{"formula": "Lu2IrPd", "sg": "#139", "xc": "r2SCAN", "V/N [A^3/atom]": 19.1}
{"formula": "Sc3Cr3S7", "sg": "#146", "xc": "r2SCAN", "net spin moment [μB/atom]": 0.90}
{"formula": "Ti3MoSi8", "sg": "#44", "case": "neutral Ti vacancy (site 2 of 2), 36-atom cell", "xc": "r2SCAN", "DOS within ~0.4 eV of EF [states/eV per atom]": 0.355}
{"formula": "MgIn2Te3", "sg": "Immm", "xc": "r2SCAN+rVV10", "width of the transparency window above the lowest plasmon [eV]": 0.00, "spectral width of the hyperbolic region [eV]": 0.32, "C* value in CIELAB colour space": 5, "lightness index L*": 69, "color coordinate a*": -2, "CIELAB yellow-blue coordinate b*": -4}
{"formula": "Li3Sb", "sg": "Fm-3m", "case": "+0.8% biaxial strain in the (001) plane", "xc": "CHGNet 0.3.0 (machine-learned potential)", "V/N [A^3/atom]": 17.5, "experiment": "unstrained Li3Sb (Fm-3m): volume = 17.75 Å³/atom (diffraction)"}
{"formula": "rutile tin(IV) oxide", "case": "-3% biaxial strain in the (001) plane", "xc": "rigid-ion Morse (force field)", "lowest zone-center optical phonon frequency (negative if imaginary) [cm⁻¹]": 134.8}
{"formula": "indium(II) sulfide", "case": "free-standing 2D crystal, two layers, parallel, S over In", "xc": "HSE06@PBE", "calculated minimum direct band gap [eV]": 2.169}
{"formula": "Co2ZrIn", "sg": "#225", "xc": "r2SCAN", "net spin moment [μB/atom]": 0.00}
{"formula": "YBe4Al8", "sg": "I4/mmm", "xc": "r2SCAN", "calculated density [g/cm^3]": 3.00, "E_coh [eV/atom]": 3.73, "N(EF) [per eV per atom]": 0.379}
{"formula": "Ba2AuBr2F3", "sg": "#67", "case": "no spin", "xc": "r2SCAN", "calculated density [g/cm^3]": 5.67, "E_coh [eV/atom]": 4.48}
{"formula": "cobalt metal", "case": "(110)-oriented film, about 9 Å thick, with Ir for the outermost Co", "xc": "PBE", "DOS within ~0.2 eV of EF [states/eV per atom]": 1.330, "degree of spin polarisation around EF [%]": -33.97, "largest on-site spin moment [Bohr magnetons]": 1.736}
{"formula": "rock-salt PbSe", "sg": "Fm-3m", "case": "-0.5% biaxial strain in the (111) plane", "xc": "GFN1-xTB (tight binding)", "V/N [A^3/atom]": 25.9, "experiment": "unstrained PbSe (Fm-3m): volume = 28.67 Å³/atom (298 K, diffraction)"}
{"formula": "ThCr2Si2-type BaRu2As2", "sg": "I4/mmm", "xc": "r2SCAN", "DOS within ~0.2 eV of EF [states/eV per atom]": 0.338}
{"formula": "barium cobaltate", "sg": "#15", "xc": "r2SCAN+U", "maximum magnetic moment on an individual atom [Bohr magnetons]": 0.92, "saturation magnetization [T]": 0.00, "energy of the lowest non-ferromagnetic order relative to the ferromagnetic state [meV per magnetic atom]": -3, "experiment": "BaCoO3 (P63/mmc): ordered moment = 0.53 μB (for Co, by neutron diffraction, on a powder)"}
{"formula": "Ca2HfP2Br2", "sg": "R-3m", "xc": "r2SCAN+rVV10", "minimum directional electron effective mass [mₑ]": 0.30, "m*e along the heaviest axis [mₑ]": 12.49, "m*_DOS,e [mₑ]": 2.25, "splitting between the lowest and next conduction bands at the conduction band minimum [eV]": 2.44, "closest approach in energy of the next band to the lowest conduction band in the vicinity of the CBM [eV]": 2.37, "energy separation between the CBM and the opposite-spin conduction band edge [eV]": 0.00}
{"formula": "LaCO", "sg": "#12", "xc": "an optimally tuned hybrid (PBE-based)", "tuned fraction of short-range exact exchange [%]": 33.5, "⟨r²⟩ − ⟨r⟩² of the Wannier function used for tuning [Å²]": 2.02}
{"formula": "BaAg2PbS4", "sg": "I222", "xc": "r2SCAN", "calculated density [g/cm^3]": 5.49, "formation energy with respect to competing phases [meV atom⁻¹]": 65, "E_coh [eV/atom]": 3.57}
{"formula": "BeSnS2", "sg": "#115", "xc": "r2SCAN", "V/N [A^3/atom]": 21.6}
{"formula": "PdCoO2 delafossite", "xc": "PBE", "remark": "doubtful", "lattice constant c [Å]": 17.85, "Pd-site bond length averaged over the 2 nearest neighbours [Å]": 2.012, "experiment": "a = 2.831, c = 17.746 Å (delafossite 3R, hexagonal setting, powder X-ray diffraction)"}
{"formula": "GeCoSi", "sg": "#216", "xc": "PBEsol", "elastic modulus C44 [GPa]": 60.30, "Hill-averaged Poisson ratio": 0.351, "polycrystalline longitudinal sound velocity [km s⁻¹]": 5.863, "shear sound speed (polycrystalline) [km s⁻¹]": 2.812, "Debye temperature ΘD from the average sound velocity [K]": 395.5}
{"formula": "YNiC", "sg": "#131", "xc": "PBEsol, at 300 K with vibrations", "vibrationally corrected PBEsol equilibrium volume at room temperature [A^3/atom]": 14.89}
{"formula": "LiTlRe2O8", "sg": "P-3", "xc": "r2SCAN+rVV10", "net spin moment [μB/atom]": 0.00}
{"formula": "calcium carbonate", "sg": "#4", "xc": "r2SCAN", "net spin moment [μB/atom]": 0.00}
{"formula": "V4FeOsSi2", "sg": "#6", "case": "no spin", "xc": "r2SCAN", "ΔHf [eV/atom]": -0.47}
{"formula": "CsAuO", "sg": "I4/mmm", "xc": "HSE06", "calculated direct band gap [eV]": 2.47}
{"formula": "Be2SeS", "sg": "#115", "xc": "diffusion Monte Carlo on cohesion (with LDA's fixed nodes)", "E_coh (DMC) [eV/atom]": 4.16}
{"formula": "Na3Lu5Au2O10", "sg": "R-3m", "xc": "r2SCAN", "calculated density [g/cm^3]": 8.86, "formation energy with respect to competing phases [meV atom⁻¹]": 39, "E_coh [eV/atom]": 5.80}
{"formula": "MnAu2", "sg": "#62", "case": "double counting: fixed, kelvin: 600", "xc": "PBEsol+DMFT at 600 K with a fixed double counting, paramagnetic", "band gap of the paramagnetic state from DMFT [eV]": 0.0, "maximum single-axis long-lived local moment of the paramagnetic phase from DMFT [Bohr magnetons]": 3.9, "largest instantaneous local magnetic moment along one axis from DMFT [Bohr magnetons]": 4.01}
{"formula": "TiNbWAl5", "sg": "#123", "xc": "PET-MAD-S 1.6 (machine-learned potential)", "lowest zone-center optical phonon frequency (negative if imaginary) [cm⁻¹]": 109.8}
{"formula": "YPbS2", "sg": "#123", "xc": "PBEsol", "V/N [A^3/atom]": 23.1}
{"formula": "barium diiodide", "sg": "#225", "case": "temperature: 300", "xc": "Boltzmann equation in r2SCAN+rVV10", "average lattice thermal conductivity at room temperature (r2SCAN+rVV10) [W/m·K]": 1.24}
{"formula": "NaLiMoO4", "sg": "Imma", "xc": "r2SCAN", "net spin moment [μB/atom]": 0.00}